DFT results

rock salt HfN (space group Fm-3m) by PBEsol → lattice constant a 4.490 Å, density 14.12 g/cm³, mean distance to the nearest neighbour 2.245 Å; vs measured: a = 4.525 Å, density = 14.1 g/cm³
NbO8TiZr2 (space group Pmmm) by PBEsol (remark: doubtful) → volume 12 Å³/atom
BiI6La2Li (space group Cm) by HSE06 → calculated least direct gap 1.15 eV
TaVW2B6 (space group Amm2) by r2SCAN → net magnetic moment 0.0 μB/atom
AlMoNiRu (space group P4mm) by PBEsol → volume 13 Å³/atom
wurtzite CdS (space group P63mc), at a pressure of 4 GPa by PBEsol (remark: without LO-TO splitting) → highest zone-center phonon frequency 321 cm-1; vs measured: CdS (F-43m): highest zone-centre phonon = 246 cm⁻¹ (film, 4.1 nm, 100 K, in situ resonant Raman)
AlB2-type B2Y, at a pressure of 8 GPa by PBEsol → change in volume -4.172 %
Ca2PCl (space group R-3m) by HSE06@PBE → calculated band gap 2.3 eV
Cs3InTl2 (space group I4/mmm) by PBE → net magnetic moment 0.0 μB/atom
Al2O5Pb2 (space group C2/c) by r2SCAN → density 6.48 g/cm³, energy above competing phases 98 meV/atom, cohesive energy 5.30 eV/atom; vs measured: Al2O5Pb2 (cubic): density = 6650 kg/m³
AuCs (space group Pm-3m), (001) plane strained biaxially by +0.5% by RPBE → calculated smallest direct gap 1.434 eV
HfSiC2 (space group P3m1) by PBE → mean electron effective mass 0.37 m_e
LaLuO6Ti2 (space group P4/mmm) by MACE-MPA-0 (machine-learned potential) → lowest optical phonon at the zone centre (negative if imaginary) -137.2 cm⁻¹
FeGaO6Sc2 (space group P-6m2) by r2SCAN+U → volume 11 Å³/atom
IrNb3 (space group Pm-3n) by r2SCAN → net magnetic moment 0.0 μB/atom
SiOs (space group Pm-3m) by PET-MAD-S 1.6 (machine-learned potential) → bulk modulus 258 GPa
BHf3Nb3Sn2 (space group P-62m) by r2SCAN → volume 19 Å³/atom
1T-Se2Ti, 2D form, 1-layer slab by PBE+D3(BJ) → cleavage energy 0.6 J/m2
fcc Al by PBE+D4 → calculated band gap 0.0 eV; vs measured: band gap = 0 eV (a metal, no gap)
AsCsO6S (space group Cmcm) by r2SCAN+rVV10 → density 3.87 g/cm³, energy above competing phases -4 meV/atom, cohesive energy 4.30 eV/atom
TiAlGe (space group I41/amd) by r2SCAN → density 5.11 g/cm³, cohesive energy 4.38 eV/atom, states at Fermi level 0.59 per eV per atom
BNNb2 (space group Cmcm) by r2SCAN → calculated band gap 0.0 eV
MgCdS2 (space group P3m1), +3% uniaxial strain along [0001] by RPBE → energy relative to the unstrained cell 4.332 meV/atom, uniaxial stress, positive in tension 1.884 GPa
InCrO3 (space group R-3), double counting: following, kelvin: 600 by PBEsol+DMFT at 600 K, paramagnetic → paramagnet's gap by DMFT 2.8 eV, paramagnet's largest lasting local moment along one axis by DMFT 2.9 μB, largest instantaneous local moment along one axis by DMFT 3.07 μB
cubic perovskite CsCdF3 (space group Pm-3m) by PBEsol (remark: without LO-TO splitting) → highest zone-center phonon frequency 381 cm-1
AsCaNa (space group P4/nmm) by rev-vdW-DF2 → net magnetic moment 0.0 μB/atom
AlH3 (space group R-3c), -1% biaxial strain in the (10-10) plane by LDA → volume 8 Å³/atom; vs measured: unstrained AlH3 (Pnnm): volume = 9.52 Å³/atom (293 K, diffraction)
CrCs2O3 (space group Cmcm) by r2SCAN → density 4.53 g/cm³, cohesive energy 4.22 eV/atom
IrNaS2 (space group R-3m), temperature: 300 by PBEsol → lattice thermal conductivity in its best direction at 300 K by the Boltzmann equation in PBEsol 14.80 W/(m K), mean lattice thermal conductivity with one isotope of each element at 300 K by the Boltzmann equation in PBEsol 10.51 W/(m K), share of the heat-carrying phonons' scattering that is by four-phonon collisions at 300 K by the Boltzmann equation in PBEsol 16 %, free path beyond which half of the heat is carried at 300 K by the Boltzmann equation in PBEsol 57.4 nm
LaPdSb (space group P63mc) by r2SCAN+rVV10 → density 8.09 g/cm³, energy above competing phases -96 meV/atom, cohesive energy 5.09 eV/atom, states at Fermi level 0.13 per eV per atom
Al4AuRh (space group I41/amd) by r2SCAN → formation energy -0.6 eV/atom
CrSeBr (space group I41md) by r2SCAN+rVV10 → mean electron effective mass 0.78 m_e